Simulation summary

crystal & space group & system & expt. & theory & remark & result \\
\hline
CsLi$_{2}$Cl$_{3}$ & Pbcn & mobile electrons & - & r2SCAN+SOC & - & thermopower S with 1e+18 carriers/cm³ at 900 K -527 μV/K; thermopower S with 1e+19 carriers/cm³ at 900 K -331 μV/K; thermopower S with 1e+20 carriers/cm³ at 900 K -151 μV/K \\
rock-salt RbCl & Fm-3m & - & C11 36.589 GPa (NaCl type, single crystal, 298 K), C12 6 GPa (rocksalt), C44 4.6 GPa (rocksalt) & r2SCAN+rVV10 & - & C$_{11}$ 46.5 GPa; C$_{12}$ 4.6 GPa; C$_{44}$ 4.4 GPa \\
GaAlAsP & R3m & neutral vacant Ga site, Ga-rich growth conditions & - & r²SCAN & - & E$_{form}$ 4.75 eV \\
sarcopside ferrous phosphate & - & - & - & r2SCAN+U & - & enthalpy of formation -2.16 eV per atom \\
Mg$_{3}$Zn$_{3}$Ga & C2/m & - & - & r²SCAN & - & electronic DOS at the Fermi energy 0.29 per eV per atom \\
RhBO$_{3}$ & Cmcm & - & - & r²SCAN & - & compression modulus 205 GPa \\
LaScP & P4/nmm & - & - & r²SCAN & - & unsigned quadrupole coupling constant (QCC) of Sc 7.51 MHz; highest zero-field quadrupole resonance frequency of the Sc nuclei 1.61 MHz; V$_{zz}$(P) 1.42 ×10²¹ V/m²; (V$_{xx}$ − V$_{yy}$)/V$_{zz}$ at the P site 0.00 \\
defect chalcopyrite mercury indium selenide & - & - & - & revPBE & - & enthalpy of formation -0.42 eV per atom \\
BeCN$_{2}$ & I-4m2 & +3% isotropic strain within the (001) plane & - & r²SCAN & - & volume per atom 9.9 Å³ per atom \\
InSbTe$_{2}$ & R3m & - & - & r2SCAN+SOC & The undoped crystal's own electrons and holes change the coefficient by 10 μV/K or more up to 10²⁰ per cm³ at 300 K, up to 10²⁰ at 600 K and up to 10²⁰ at 900 K, and the second set's often at heavier doping and lower temperature too. Those values hang on the overlap, and on giving electrons and holes the same relaxation time. r2SCAN can close a real gap. HSE06 gives these bands no gap & intrinsic Seebeck coefficient at 300 K 14 μV/K; intrinsic Seebeck coefficient at 600 K 13 μV/K \\
Hf$_{2}$ZrTi$_{2}$Os$_{5}$Ir$_{5}$Al$_{5}$ & C2 & (112)-oriented surface & - & r²SCAN & may be polar & specific surface energy 2.89 J/m² \\
CoCl$_{2}$ (cobalt chloride) & Fm-3m & - & CoCl2 (R-3m): optical gap 3.35 eV (single crystal, charge-transfer absorption edge) & GW (G0W0@r2SCAN) & not the ground state & calculated energy band gap 3.45 eV \\
EuCuIn$_{4}$ & Cmcm & - & - & r²SCAN & - & unscreened Drude plasma frequency ħω_p 4.09 eV; minimum Drude plasma frequency over polarization directions 3.80 eV; lowest plasmon energy 11.73 eV; quasi-static Q$_{LSPR}$ (−ε$_{1}$/ε$_{2}$) at 633 nm 0.68; absorptance averaged over the solar spectrum in the opaque limit 29 %; luminous transmittance of a 10 nm thick film 18 % \\
Ca$_{2}$CrZrO$_{6}$ & P2$_{1}$/c & - & - & r2SCAN+SOC & - & net spin magnetization 0.20 T \\
Y$_{5}$ScS$_{6}$ & C2/m & - & - & r²SCAN & - & plasma energy ħω_p 6.04 eV; square root of the mean-square Fermi velocity 7.83 ×10⁵ m/s; bulk resistivity × electron mean free path 11.2 ×10⁻¹⁶ Ω m²; minimum plasma frequency 5.94 eV; maximum plasma frequency 6.21 eV; ρ$_{0λ}$ along the best axis 10.7 ×10⁻¹⁶ Ω m² \\
La$_{4}$PtAg$_{3}$ & P4/mmm & - & - & r²SCAN & - & Ag 4d orbital occupancy per atom 9.7; E$_{F}$-referenced center of mass of the occupied Ag 4d partial DOS -5.09 eV \\
trigonal Ge$_{2}$Sb$_{2}$Te$_{5}$(0001)/tetragonal ZrO$_{2}$(101) stack & - & - & - & r2SCAN+rVV10 & - & work of separation W$_{sep}$ 0.329 J/m²; closest atomic contact across the interface 3.21 Å; interface dipole Δ -0.117 eV \\
NiAl(110)/Y-terminated YB$_{2}$(0001) stack & - & - & - & r2SCAN+rVV10 & - & work of separation W$_{sep}$ 2.89 J/m²; adhesion energy W$_{ad}$ (capped at twice the metal's surface energy) 2.89 J/m²; wetting angle 63 degrees; interlayer distance at the interface 2.63 Å \\
CsCoCrCl$_{6}$ & C2 & - & - & r2SCAN+U+rVV10 shifted to the HSE06 gap & - & refractive index n$_{c}$ at 589 nm 1.78; RI at 589 nm (along a) 1.80; refractive index along the b axis at 589 nm 1.80 \\
orthorhombic InPbLiO4 & Imma, No. 74 & - & - & r²SCAN & - & formation energy relative to the convex hull 11 meV atom⁻¹; cohesive energy (E$_{coh}$) 4.13 eV per atom; ρ 6.88 g cm⁻³; formation energy E$_{f}$ calculated with spin–orbit coupling (SOC) -1.500 eV per atom \\
Pt$_{2}$Co$_{3}$ & P-3m1 & - & - & SevenNet-0 (machine-learned potential) & - & enthalpy of formation 0.31 eV per atom \\
Pt2Ti3Si4 & P3m1 & - & - & HISS & - & calculated energy band gap 0.00 eV \\
Cu3InO6 & Cmmm & - & - & r2SCAN+U & - & shear modulus 74 GPa; Young's modulus of elasticity 197 GPa \\
rhombohedral InSe(0001)/tetragonal HfO$_{2}$(101) stack & - & - & - & r2SCAN+rVV10 & - & work of separation W$_{sep}$ 0.291 J/m²; closest atomic contact across the interface 3.11 Å; interface dipole Δ -0.175 eV \\